CaRhSb2 [R3m], (11-20) surface, 8.5 Å film / hybrid DFT (HSE06) / E_vac − E_VBM: 4.0 eV
SrSnO3 (strontium tin oxide) [Imma], (121) slab, top layer 2 O, then O, from the bulk band edges / hybrid DFT (HSE06) / E_vac − E_VBM: 7.6 eV; vs lab value: SrSnO3 (Pnma): surface ionisation energy = 7.923 eV (film, 11 nm, in situ UPS)
Cu2Ga2Te3S(110) surface [C2], top layer Cu, then Te, from the bulk band edges / r²SCAN+rVV10 / E_vac − E_VBM: 4.9 eV
AuInI4 (gold indium iodide) [P2_1/m], (001) slab / r²SCAN+rVV10 / E_vac − E_VBM: 6.0 eV
SrZrO3 [Cmcm], (010) surface, ending in Sr2O2 over O, from the bulk band edges / hybrid DFT (HSE06) / E_vac − E_VBM: 5.1 eV
β-B2O3(010) surface [Cmc2_1] / DFT (r2SCAN) / E_vac − E_VBM: 8.3 eV
ZrW2N4 (zirconium tungsten nitride) [Pbcn], (100) slab / DFT (r2SCAN) / E_vac − E_VBM: 2.5 eV
perovskite KNiF3(100) surface [Pm-3m], top layer KF, then NiF2, from the bulk band edges / r²SCAN+U / E_vac − E_VBM: 6.0 eV
PbZnSeTe [P3m1], sheet, 2 layers / r²SCAN+D3(BJ) (remark: doubtful) / E_vac − E_VBM: 5.6 eV
Mg3BiSb (magnesium bismuth antimonide) [P3m1], (0001) slab, top layer a half-occupied layer of Mg, then Sb, from the bulk band edges / hybrid DFT (HSE06) / E_vac − E_VBM: 3.8 eV
Zn4O3S(110) surface [I-42m], top layer Zn2OS, then Zn, from the bulk band edges / DFT (r2SCAN) / E_vac − E_VBM: 6.7 eV
CaV2O4 (calcium vanadium oxide) [C222_1], (001) slab, top layer CaO, then O, from the bulk band edges / r²SCAN+U / E_vac − E_VBM: 2.7 eV
pyrochlore Lu2Sn2O7(110) surface / DFT (r2SCAN) / E_vac − E_VBM: 5.3 eV
CsFe3(SeO3)2F6(0001) surface [P-3m1], top layer a half-occupied layer of Cs, then 3 O, from the bulk band edges / hybrid DFT (HSE06) / E_vac − E_VBM: 6.6 eV
SrSiAs2, (110) film, about 10 Å thick (on the ordered crystal's own axes), with Bi for the outermost As / HSE12 / E_vac − E_VBM: 4.8 eV
Cd3SSeTe [P63mc], (10-10) surface, 3.8 Å film / hybrid DFT (HSE06) / E_vac − E_VBM: 5.7 eV
Sr2SnO4 [P42/ncm], (110) surface, ending in Sr2SnO4 over O, from the bulk band edges / DFT (r2SCAN) / E_vac − E_VBM: 5.0 eV
YAlGeO5 [Pbam], (100) surface, ending in half a plane of Al2O2 over 2 O, from the bulk band edges / DFT (r2SCAN) / E_vac − E_VBM: 6.5 eV
MgCu2SiSe4(100) surface [I-42m], slab thickness = 11.3 Å / DFT (r2SCAN) / E_vac − E_VBM: 5.9 eV
MgZnTeSe(11-20) surface [R3m], top layer MgZnTeSe, then MgZnTeSe, from the bulk band edges / hybrid DFT (HSE06) / E_vac − E_VBM: 5.8 eV
SrHfO3 (strontium hafnium oxide) [Cmcm], (001) slab, top layer Sr2O2, then O, from the bulk band edges / hybrid DFT (HSE06) / E_vac − E_VBM: 5.0 eV
CsBe2SbF8(10-10) surface [P-3] / r²SCAN+rVV10 / E_vac − E_VBM: 7.9 eV
LiBa2Cu3O6 (lithium barium copper oxide) [Fmmm], (111) slab, top layer a half-occupied layer of Cu, then O, from the bulk band edges / DFT (r2SCAN) / E_vac − E_VBM: 4.2 eV
BaAl2Te4 (barium aluminum telluride) [P4/nbm], (100) slab, slab thickness = 4.2 Å / HISS / E_vac − E_VBM: 6.0 eV
LuMoO4 [C2/c], (010) surface, ending in 2 O over Lu, from the bulk band edges / hybrid DFT (HSE06) / E_vac − E_VBM: 6.2 eV
Rb2Pb(SeO4)2(10-11) surface [R-3m], top layer a half-occupied layer of Pb, then Rb, from the bulk band edges / DFT (r2SCAN) / E_vac − E_VBM: 6.0 eV
Rb3Au3Sb2 [R-3m], (01-12) surface, ending in half a plane of RbAu over Rb, from the bulk band edges / hybrid DFT (HSE06) / E_vac − E_VBM: 2.9 eV
NdBO3 [Pnma], (001) surface, ending in O over Nd, from the bulk band edges / hybrid DFT (HSE06) (remark: 4f levels left out) / E_vac − E_VBM: 6.1 eV
Sb4Se3S3 [P21/m], (10-1) surface, ending in Se over Se, from the bulk band edges / hybrid DFT (HSE06) / E_vac − E_VBM: 6.0 eV
mullite-type Bi2Fe4O9(100) surface, top layer Bi, then FeO, from the bulk band edges / hybrid DFT (HSE06) / E_vac − E_VBM: 5.5 eV
delafossite YbAgO2(01-15) surface, top layer a half-occupied layer of Ag, then O, from the bulk band edges / DFT (r2SCAN) / E_vac − E_VBM: 4.7 eV
monoclinic CoGeO3(110) surface, top layer O, then Co, from the bulk band edges / r²SCAN+U / E_vac − E_VBM: 6.7 eV